Ba$_2$Mo$_{15}$Se$_{19}$ in R$\bar{3}$c was studied in DFT (r2SCAN), where its average volume per atom equals 22.9 Å³ per atom.

Within HSEsol, Nb2TaIr in P42/mmc is found to have an average volume per atom of 16.6 Å³ per atom.

N in C2221 (at 2 GPa) was studied in vdW-DF3-opt1, where its average volume per atom equals 15.5 Å³ per atom.

Within r2SCAN+rVV10, C36H36Fe2O2S2Sn in P1 is found to have an average volume per atom of 9.5 Å³ per atom.

Within PET-OMat-S (machine-learned potential), Ba7Sb3N2 in I4/mmm (at 1.5 GPa) is found to have an average volume per atom of 34.9 Å³ per atom.

BaNi2P3 in Cmcm was studied in DFT (r2SCAN), where its average volume per atom equals 19.4 Å³ per atom.

Within DFT (r2SCAN), Zr$_2$Ta$_3$Cr in R$\bar{3}$m (-1.2% uniaxial strain along [1-100]) is found to have an average volume per atom of 18.8 Å³ per atom.

Within DFT (r2SCAN), Li3In2Se4F in Cm is found to have an average volume per atom of 23.4 Å³ per atom.

Within DFT (r2SCAN), Cu$_7$AgP$_{16}$ in P1 is found to have an average volume per atom of 16.3 Å³ per atom.

CaHfIr in P4/nmm was studied in DFT (LDA), where its average volume per atom equals 23.0 Å³ per atom.

Ti$_5$Ga$_3$S in P6$_3$/mcm was studied in DFT (r2SCAN), where its average volume per atom equals 15.8 Å³ per atom.

Within DFT (r2SCAN), SrAu$_4$Bi in F$\bar{4}$3m is found to have an average volume per atom of 22.1 Å³ per atom.

PbCO$_2$Cl in C2/m was studied in hybrid DFT (HSE06), where its average volume per atom equals 17.3 Å³ per atom.

Ba$_2$BiSnS$_5$ in Cmc2$_1$ was studied in r2SCAN+rVV10, where its average volume per atom equals 27.6 Å³ per atom.

Within PET-MAD-S 1.6 (machine-learned potential), In$_2$AlP$_2$As in Cm is found to have an average volume per atom of 24.7 Å³ per atom.

Li$_8$Hg$_3$ in R$\bar{3}$m was studied in DFT (r2SCAN), where its average volume per atom equals 17.2 Å³ per atom.

ordered TiGe$_{0.5}$Si$_{1.5}$ in C2 was studied in MACE-MPA-0 (machine-learned potential), where its average volume per atom equals 14.5 Å³ per atom.

Within r2SCAN+rVV10, BaPd$_2$Ga in Pnma is found to have an average volume per atom of 21.3 Å³ per atom.

Within DFT (r2SCAN), AcRhAsO in P4/nmm is found to have an average volume per atom of 19.6 Å³ per atom.

Within hybrid DFT (HSE06), alpha-Na$_2$CO$_3$ (-0.5% biaxial strain in the (0001) plane) is found to have an average volume per atom of 12.3 Å³ per atom. In experiments on unstrained Na2CO3 (C2/m), the volume is 11.56 Å³/atom (295 K, diffraction).

Cd2OTe in I-42d (+1.5% biaxial strain in the (100) plane) was studied in PET-OMAD-S (machine-learned potential), where its average volume per atom equals 23.5 Å³ per atom.

BaCuSb in P6$_3$/mmc was studied in DFT-PBEsol, where its average volume per atom equals 28.1 Å³ per atom.

SrLaFeSnO$_6$ in Pc was studied in hybrid DFT (HSE06), where its average volume per atom equals 12.7 Å³ per atom.

Within hybrid DFT (HSE06), AcScTeO6 in P312 is found to have an average volume per atom of 14.7 Å³ per atom.